Computed values

Calculations on LaScAgIn intermetallic in F-43m, cubic with r2SCAN meta-GGA yield an atomic volume of 25.8 A^3/atom.
With r2SCAN meta-GGA, we obtain for Co2AlGe2 (cobalt aluminum germanide) in P-3m1, trigonal an atomic volume of 13.2 A^3/atom.
Calculations on TaW2Sn intermetallic in Ama2, orthorhombic with r2SCAN meta-GGA yield an atomic volume of 17.2 A^3/atom.
With rMS-RPBEl, we obtain for ZrTaFeAl3 in R3m an atomic volume of 15.9 A^3/atom.
When Eu2Ta2O7 (Cmcm) is measured, the volume is 13.88 Å³/atom (diffraction). Calculations on Eu2Ta2O7 (europium tantalum oxide) in Cmcm, orthorhombic with r2SCAN meta-GGA yield an atomic volume of 13.8 A^3/atom.
In the lab, unstrained Pd (Fm-3m) shows a volume of 14.75 Å³/atom (diffraction). Calculations on palladium (Pd) ((111) in-plane biaxial strain of -0.75%) with optB86b-vdW yield an atomic volume of 14.8 A^3/atom.
Experiment gives Bi2MoO6 (Pca21) a volume of 13.59 Å³/atom (diffraction). With DFT (PBEsol), we obtain for gamma'-Bi2MoO6 an atomic volume of 14.8 A^3/atom.
With PET-OMat-S (machine-learned potential), we obtain for Li4CuAsBrCl in Imm2, orthorhombic an atomic volume of 22.5 A^3/atom.
Calculations on Gd2MnCrO6 (gadolinium manganese chromium oxide) in P2_1/c, monoclinic with r²SCAN+U yield an atomic volume of 11.4 A^3/atom.
Calculations on Ca3ScSn12 intermetallic in P4/mmm, tetragonal with r2SCAN meta-GGA yield an atomic volume of 26.0 A^3/atom.
With r2SCAN meta-GGA, we obtain for CaAg2Sn3 intermetallic in Immm, orthorhombic an atomic volume of 24.4 A^3/atom.
Calculations on Ni3Te4 (nickel telluride) in R-3m, rhombohedral (at p = 15 GPa) with HSE06 hybrid DFT yield an atomic volume of 17.5 A^3/atom.
Calculations on Rb2Al(IO3)6 in R-3 with r2SCAN meta-GGA yield an atomic volume of 15.6 A^3/atom.
With r2SCAN meta-GGA, we obtain for LuMg3Rh4 intermetallic in R-3m, rhombohedral an atomic volume of 15.7 A^3/atom.
Calculations on Mg3Pd4In2 intermetallic in P-3m1, trigonal with DFT (PBEsol) yield an atomic volume of 16.7 A^3/atom.
With r2SCAN meta-GGA, we obtain for Li3P11 (lithium phosphide) in Cm, monoclinic an atomic volume of 20.8 A^3/atom.
With DFT (PBEsol), we obtain for HgZn2Te3 in Cc an atomic volume of 29.9 A^3/atom.
With DFT (PBEsol), we obtain for Hf4CN3 in Pmmm, orthorhombic an atomic volume of 11.6 A^3/atom.
Calculations on Nb3VMo2Al2 intermetallic in C2, monoclinic with BEEF-vdW yield an atomic volume of 16.2 A^3/atom.
With HSE06 hybrid DFT, we obtain for bismuth antimonide (BiSb) in R3m, rhombohedral an atomic volume of 33.7 A^3/atom.
In experiments on Na3P (P63/mmc), the volume is 23.32 Å³/atom (165 K, diffraction). With MACE-MPA-0 (machine-learned potential), we obtain for hexagonal Na3P in P63/mmc an atomic volume of 23.5 A^3/atom.
Calculations on Sn3Ge7C6 in R3m, rhombohedral with DFT (PBEsol) yield an atomic volume of 15.9 A^3/atom.
Calculations on ZrIrCuIn intermetallic in F-43m, cubic with r2SCAN meta-GGA yield an atomic volume of 16.9 A^3/atom.
Calculations on cubic perovskite BaMoO3 in Pm-3m (-2% uniaxial strain along [111]) with r2SCAN meta-GGA yield an atomic volume of 13.1 A^3/atom.
Calculations on Cs2Ce3S6 (cesium cerium sulfide) in C2/m, monoclinic with r²SCAN+rVV10 yield an atomic volume of 33.3 A^3/atom.
Measurements on NiCr2O4 (Fd-3m) find a volume of 10.24 Å³/atom (302 K, diffraction). Calculations on spinel nickel(II) chromite in Fd-3m, cubic with r²SCAN+U yield an atomic volume of 10.3 A^3/atom.
With r2SCAN meta-GGA, we obtain for MnNi5Rh4 intermetallic in C2/m, monoclinic an atomic volume of 12.4 A^3/atom.
With r2SCAN meta-GGA, we obtain for SrZn2Ga2 intermetallic in I4/mmm, tetragonal an atomic volume of 20.2 A^3/atom.
With DFT (PBEsol), we obtain for Ba10SbP7 in C2, monoclinic an atomic volume of 32.3 A^3/atom.
In experiments on unstrained TiPd3 (Pm-3m), the volume is 13.94 Å³/atom (diffraction). With r2SCAN meta-GGA, we obtain for TiPd3 intermetallic in Pmmn, orthorhombic ((001) in-plane biaxial strain of +1.5%) an atomic volume of 15.1 A^3/atom.
Calculations on NbRuIrCo intermetallic in Pmmm, orthorhombic ((001) in-plane biaxial strain of +0.8%) with HSE06 hybrid DFT yield an atomic volume of 13.7 A^3/atom.
With SevenNet-l3i5 (machine-learned potential), we obtain for Ba2TlVO6 (barium thallium vanadium oxide) in Fm-3m, cubic an atomic volume of 14.6 A^3/atom.